Computed values

According to r2SCAN+rVV10, C18H28CoN6O12 (No. 2) has a saturation magnetisation μ_0M_s of 0.061 T. According to optPBE-vdW, ordered Hf0.5Ti0.5Se2 (No. 10) has a volume per atom of 24.6 Å³/atom. According to r²SCAN, HfYbDy (No. 149) (remark: 4f moments left out; the magnetic order is undecided) has a net magnetization of 0.12 μB/atom. According to r2SCAN+rVV10, Ga2ZrCl6 (P21/c) has a conduction-band effective mass of 2.30 mₑ. At the r²SCAN level, MgSiTeO6 (P-31c) (at 600 K) shows a median vg (heat carriers, highest-κ direction) of 3.7 km s⁻¹ and a median phonon lifetime (heat-carrying modes, κ_max direction) of 4.3 ps. According to r2SCAN+rVV10 with HSE06 band edges, Pm-3m LaMg(100) on R-3m Sr2NI(10-11) (remark: this method failed a lab check: a barrier's change between two metals on one substrate) has an n-type Schottky barrier of 0.17 eV and a p-type Schottky barrier of 2.63 eV. According to HSE06, FeNbTa2Zr2 (No. 12) has a theoretical band gap Eg of 0.00 eV. At the HSE06 + spin-orbit coupling level, the junction between GaAs and In0.5625Ga0.4375As0.0625P0.9375 on a (001) GaAs substrate shows a CBO (second layer relative to the first layer) of 0.071 eV, a VBO (first layer relative to the second layer) of 0.391 eV, a theoretical band gap of the first layer of 1.304 eV and a theoretical band gap of the second layer of 1.766 eV. At the r²SCAN level, the neutral barium vacancy in Ir12Ba7B12 (No. 166) (3a site (0, 0, 0), Ba-rich conditions) shows a formation enthalpy of 1.86 eV. At the r2SCAN+rVV10 and r2SCAN level, ZnBa2PN (No. 11) shows a Raman shift Δν̃ of the most intense peak of 542 cm⁻¹, a percentage contribution of the strongest mode to the total integrated Raman intensity of 18, a Raman efficiency (strongest line) of 930 ×10⁻⁹ per cm per sr, a summed Raman efficiency ΣS_i (all peaks) of 5300 ×10⁻⁹ per cm per sr and an average electronic dielectric constant of 7.92. According to r²SCAN, Fe2LaB2 (No. 139) has an elastic constant C11 of 228 GPa, an elastic constant C12 of 77.8 GPa, an elastic constant C13 of 98.5 GPa, an elastic constant C33 of 170 GPa, an elastic constant C44 of 60.7 GPa and an elastic constant C66 of 105 GPa. According to r2SCAN+U, CrCaBaF7 (No. 13) has a NN Cr–F separation of 1.87 angstrom, a NN Ca–F separation of 2.23 angstrom and a NN Ba–F separation of 2.58 angstrom. According to r2SCAN+U, β-manganese dioxide (No. 136) has a maximum on-site magnetic moment of 2.52 Bohr magnetons, a saturation magnetisation μ_0M_s of 0.00 T and an energy of the lowest non-ferromagnetic order relative to the ferromagnetic state of -31 meV per magnetic atom. Experimentally, it has an ordered moment of 2.34 μB (for Mn). According to r2SCAN+DMFT at 600 K with a fixed double counting, paramagnetic, Al7Co8V (No. 221) (double counting: fixed, bands: r2scan, kelvin: 600) has a gap in the paramagnetic DMFT spectral function of 0.0 eV, a DMFT mass renormalization of 1.46, a DMFT electronic specific heat coefficient per formula unit of 46.0 mJ/(mol K²), a largest long-lived local moment along one axis in paramagnetic DMFT of 0.21 Bohr magnetons and a highest DMFT-calculated instantaneous local moment along the quantization axis of 1.75 Bohr magnetons. According to r2SCAN + spin-orbit coupling, mobile electrons in wurtzite beryllium oxide (No. 186) has a thermoelectric power at 300 K and a carrier density of 1e+18 cm⁻³ of -425 uV/K, a thermoelectric power at 300 K and a carrier density of 1e+19 cm⁻³ of -233 uV/K and a thermoelectric power at 300 K and a carrier density of 1e+20 cm⁻³ of -80 uV/K. At the r2SCAN + spin-orbit coupling level, hole carriers in rubidium permanganate (RbMnO4) (No. 62) (remark: The holes are so heavy that they may hop rather than move in bands, which the calculation assumes) shows a thermoelectric power at 600 K and a carrier density of 1e+18 cm⁻³ of 835 uV/K, a thermoelectric power at 600 K and a carrier density of 1e+19 cm⁻³ of 636 uV/K, a thermoelectric power at 600 K and a carrier density of 1e+20 cm⁻³ of 438 uV/K and a thermoelectric power at 600 K and a carrier density of 1e+21 cm⁻³ of 244 uV/K. At the r²SCAN level, Rh2GeSb (Pmc21) shows a 4d orbital population per Rh atom (occupied states) of 8.4, a band center ε_4d − EF of occupied Rh states of -2.88 eV, a 4s orbital population per Ge atom (occupied states) of 1.5, a band center ε_4s − EF of occupied Ge states of -8.96 eV, a 4p orbital population per Ge atom (occupied states) of 2.6 and a band center ε_4p − EF of occupied Ge states of -3.75 eV. According to r2SCAN+U+rVV10, MnTlBr6 (No. 12) has an energy above the convex hull of 101 meV atom⁻¹, a calculated density of 5.21 g/cm3 and an energy of formation including the spin-orbit interaction of -0.650 eV per atom. At the r²SCAN level, Ru3V2Nb (No. 123) shows a 4d orbital population per Nb atom (occupied states) of 4.2, a band center ε_4d − EF of occupied Nb states of -2.27 eV, a 3d orbital population per V atom (occupied states) of 3.8, a band center ε_3d − EF of occupied V states of -3.04 eV, a 4d orbital population per Ru atom (occupied states) of 7.3 and a band center ε_4d − EF of occupied Ru states of -3.32 eV. According to HSE06, Ga5Sb3Te3 (No. 25) (in the Al5Sb3Te3 lattice) has a ⟨dNN⟩ of 2.630 angstrom and a ⟨d⟩ from the Ga site to its 4 NNs of 2.658 angstrom. According to r²SCAN, CsBiO2 (C2/c) (remark: without LO-TO splitting) has a top zone-centre optical mode of 567 cm⁻¹. According to PBEsol+DMFT, MoPt2Se6 (C2/m) has a maximum PM-phase persistent d-shell moment of 1.872 Bohr magnetons and an instantaneous d-shell moment (maximum over sites) of 2.441 Bohr magnetons. According to PBEsol+DMFT, Mn substituting for Cu in theta-Al2Cu (I4/mcm) (12.5% Mn) has a maximum PM-phase persistent d-shell moment of 1.686 Bohr magnetons and an instantaneous d-shell moment (maximum over sites) of 2.447 Bohr magnetons. According to r2SCAN+rVV10, the (0 0 1) surface plane of Zr3GeO8 (No. 121) has an E_vac − E_CBM (semilocal DFT) of 3.38 eV and an E_vac − E_VBM (semilocal DFT) of 7.97 eV. According to r²SCAN, PdIr2Nb3 (No. 123) (remark: metallic, and in good metals electrons carry most of the heat) has a ratio of bulk modulus to shear modulus of 2.46, a longitudinal speed of sound of 5.31 km s⁻¹, a shear sound velocity of 2.72 km s⁻¹, a mean sound speed of 3.05 km s⁻¹, a Debye temperature (ΘD) of 361 K and a minimum lattice thermal conductivity of 0.94 W m⁻¹ K⁻¹. At the r2SCAN+U and HSE06 level, inverse weberite MnVF5·2H2O shows a high-frequency dielectric constant ε∞ of 2.21, a lattice contribution to the permittivity ε_latt of 4.16, a real part of the refractive index of 1.49, a double refraction of 0.010, a below-gap reflectance of 0.038 and a clamped-ion polarisability of 9.42 Å³ per formula unit. At the HSE06+BSE level, lanthanum yttrium oxide (LaYO3) (No. 148) (remark: doubtful) shows a binding energy of the lowest Q = 0 exciton of 0.639 eV, an energy of the lowest optically active exciton of 5.216 eV and a n(589 nm) with excitonic effects of 2.085. At the DD-RSH-CAM level, nitrogen at the oxygen position in Ba4NaSb3O12 (No. 229) (12d site (0.25, 0, 0.5)) shows a (+1/0) level relative to the valence band maximum of 2.39 eV, a (+1/0) level's depth below the conduction band minimum of 2.68 eV, a (0/−1) level relative to the valence band maximum of 3.17 eV and a (0/−1) level's depth below the conduction band minimum of 1.89 eV. At the r²SCAN level, NaHg6In (Cmmm) shows a Drude plasma energy ħΩ_p of 5.31 eV, a root mean square (RMS) electron velocity on the Fermi surface of 9.56 ×10⁵ m/s, a ρ0λ product of 17.6 ×10⁻¹⁶ Ω m², a lowest Drude plasma frequency of 5.20 eV, a largest principal value of ωp of 5.44 eV and a product of bulk resistivity and mean free path (ρ0λ) along the optimal axis of 17.1 ×10⁻¹⁶ Ω m². According to r²SCAN, AlRuIrO6 (P-31c) has a ρλ product along the least favorable axis of 33.1 ×10⁻¹⁶ Ω m² and a transport spin polarization of 33 %. According to MACE-MPA-0 (machine-learned potential), ThCs2Br2Cl3I (No. 42) has a formation energy from the elements of -2.09 eV per atom. At the r2SCAN with HSE06 band edges level, chlorine at the oxygen position in Na2Sb4O7 (No. 15) (8f (0.21, 0.32, 0.04), growth conditions giving the lowest defect formation energy) (remark: further charges may be stable) shows a formation energy ΔEf with the Fermi level at the center of the bandgap of 1.10 eV.